First-principles data

We ran r²SCAN on trigonal CrFeGaC (P-3m1) and found that its maximum local spin magnetic moment μ_spin within a sphere is 2.01 μ_B.
We ran BLYP on LuCo3B2 (P6/mmm) and found that its enthalpy of formation is -0.46 eV per atom.
When triclinic AgMgBr4 (P-1) is calculated with r2SCAN+rVV10, the theoretical energy band gap is 0.29 eV.
When tetragonal LaY2In2 (P4/mbm) is calculated with r²SCAN, the average volume per atom is 29.9 Å3/atom.
When monoclinic La3Zn4Si2 (C2/m) is calculated with r²SCAN, the interband contribution to ε2 at 0.5 eV is 54, the interband contribution to ε2 at 0.75 eV is 32, the interband contribution to ε2 at 1 eV is 26, the interband contribution to ε2 at 1.25 eV is 18, the interband contribution to ε2 at 1.5 eV is 19 and the interband contribution to ε2 at 2 eV is 18.
When triclinic Y2ZrGeTe6 (P-1) is calculated with r2SCAN+rVV10, the theoretical Eg^dir is 0.57 eV.
When a neutral V_Ti center in rhombohedral TiW6 (R-3m) (28-atom simulation cell, Ti-rich chemical potentials) is calculated with vdW-DF3-opt2 (remark: doubtful: it includes the strain energy of another functional's geometry), the ΔEf is 4.45 eV.
We ran r²SCAN on tetragonal Y2AgO4 (I4/mmm) (remark: has imaginary modes; may be too low, without LO-TO splitting) and found that its maximum phonon wavenumber is 729 cm⁻¹.
We ran HSE06 on orthorhombic Sr2TaNO3 (Immm) (at 2 GPa) and found that its theoretical energy band gap is 1.77 eV.
We ran r²SCAN on Hf3Zr2In3 (Pmmm) and found that its unscreened Drude plasma frequency ħω_p is 3.26 eV, its minimum unscreened plasma energy over polarizations is 2.50 eV, its lowest plasmon frequency is 14.50 eV, its −Re(ε)/Im(ε) at a wavelength of 633 nm is 0.04, its solar absorptance of an opaque sample is 43 % and its luminous transmittance T_lum for a 10 nm thin film is 27 %.
When monoclinic Eu2FeVO6 (P21/c) is calculated with r2SCAN+U, the magnetic polarization J is 0.91 T and the spin polarization at the Fermi level is 100 %.
When Fe6Sc2N (P4/mmm) is calculated with PBEsol, the magnetic moment per atom is 1.05 μ_B/atom.
We ran r2SCAN+rVV10 on Na3Ce2ScSe6 (C2/m) and found that its electron effective mass is 0.92 m_e.
We ran r2SCAN with HSE06 band edges on a N_S center in orthorhombic RhSbS3 (Pnma) (4c site (0.3, 0.25, 0.21)) and found that its (0/−1) charge transition level above the VBM is 0.30 eV and its (0/−1) charge transition level below the CBM is 0.94 eV.
When In3Ga (Imm2) is calculated with r²SCAN, the hyperbolic bandwidth is 0.00 eV and the average interband contribution to Im(ε) in the 800–2500 nm range is 90.
We ran r2SCAN+rVV10 on monoclinic Sr2Hg4In2BiSb (Cm) and found that its electronic DOS in a window of about ±0.4 eV centered on the Fermi energy is 0.265 states/eV per atom.
When orthorhombic MnCoP2 (Pmc21) is calculated with r²SCAN, the electric field gradient Vzz at Mn is -2.65 ×10²¹ V/m², the Mn-site field-gradient asymmetry parameter is 0.95, the modulus of the manganese nuclear quadrupole coupling e²Qq/h is 21.2 MHz, the position of the highest-frequency peak in the manganese NQR spectrum is 5.65 MHz, the electric field gradient Vzz at Co is 1.66 ×10²¹ V/m² and the Co-site field-gradient asymmetry parameter is 0.50.
When AgCu2GeSe4 (I-42m) is calculated with r²SCAN, the average volume of silver atoms by Bader partitioning is 22.3 Å³, the average volume of copper atoms by Bader partitioning is 15.0 Å³, the average volume of germanium atoms by Bader partitioning is 16.5 Å³ and the average volume of selenium atoms by Bader partitioning is 27.8 Å³.
We ran r²SCAN on La6Pt13Ga4 (Im-3m) and found that its elastic tensor component C11 is 172 GPa, its elastic tensor component C12 is 122 GPa and its elastic tensor component C44 is 57.6 GPa.
When Sm4GaSbS9 (Aea2) (on the r2SCAN structure) is calculated with TASK (remark: 4f levels left out), the theoretical Eg^dir is 3.25 eV. Measurements on it find a band gap of 2.23 eV (orthorhombic).
We ran r²SCAN on CuSnF6 (P-1) (-4.5% uniaxial strain along [010]) and found that its magnetic moment per atom is 0.12 μ_B/atom.
When Ba2RhO3F (P4/nmm) (at 300 K) is calculated with r²SCAN, the median phonon mean free path for heat conduction is 19 nm, the median velocity of the phonons responsible for heat conduction is 2.3 km/s and the median τ of heat-carrying phonons is 7.6 ps.
We ran HSE06 on a H_O center in Hf16.67Si16.67O66.67 glass (remark: this method missed its lab check; a learned potential made the glass) and found that its SD of vertical charge transition level from E_VBM across defect sites (q: 0 → +1) is 1.04 eV, its SD of vertical charge transition level from E_VBM across defect sites (q: 0 → -1) is 0.22 eV and its SD of vertical charge transition level from E_VBM across defect sites (q: -1 → 0) is 0.96 eV.
We ran r2SCAN with HSE06 band edges on interstitial Cu in BaCO3 (Pmmn) (remark: further charges may be stable) and found that its (+2/+1) charge transition level above the VBM is 1.09 eV, its (+2/+1) charge transition level below the CBM is 5.38 eV, its (+1/−1) charge transition level above the VBM is 4.41 eV and its (+1/−1) charge transition level below the CBM is 2.06 eV.
We ran r2SCAN+rVV10 with HSE06 band edges on P4/nmm BiOF(001) on F-43m CdS(100) and found that its VBO (film − the substrate) is -1.77 eV and its CBO (film − the substrate) is 0.320 eV.
When an YH2(111) (Fm-3m)/NiSi(001) (Pnma) stack, fit 4 is calculated with r2SCAN+rVV10, the work of separation is 2.21 J/m2, the shortest distance across the interface is 1.64 Å and the junction contact potential is -1.85 eV.
We ran r2SCAN+rVV10 with HSE06 band edges on a F_Se center in triclinic TeSe (P1) (under growth conditions most conducive to the defect, on the 1a site at (0.5, 0.23, 0.68)) and found that its defect formation energy at mid-gap is 1.14 eV.
We ran r²SCAN on a (001)-oriented surface of 3C-SrIrO3 and found that its vacuum work function is 3.36 eV. Experiment gives SrIrO3 (orthorhombic perovskite, Pnma) a work function of 5.3 eV (film, XPS secondary electron cut-off).
When tetragonal Ba3Bi2O6 (I4/mmm) is calculated with r²SCAN, the enthalpy of formation is -2.18 eV per atom.
When monoclinic W2FeNi6 (C2/m) is calculated with r²SCAN, the enthalpy of formation is 0.06 eV per atom.
When monoclinic Sr2ZnSbP (P21/m) is calculated with r2SCAN+rVV10, the electron mass parallel to the b-axis is 0.50 m_e, the electron effective mass m* along a direction tilted 10° from the reciprocal axis a* is 0.55 m_e and the electron effective mass at 10° from the c axis is 1.1 m_e.
We ran r²SCAN on Sn3PS4F3 (R3) and found that its electron effective mass mn* (density of states) is 1.6 m_e, its Nc at 300 K is 4.9e+19 cm^-3, its energy separation to the next conduction band is 0.40 eV, its hole effective mass is 1.7 m_e, its mh* (DOS) is 3.4 m_e and its valence-band effective DOS at 300 K is 1.6e+20 cm^-3.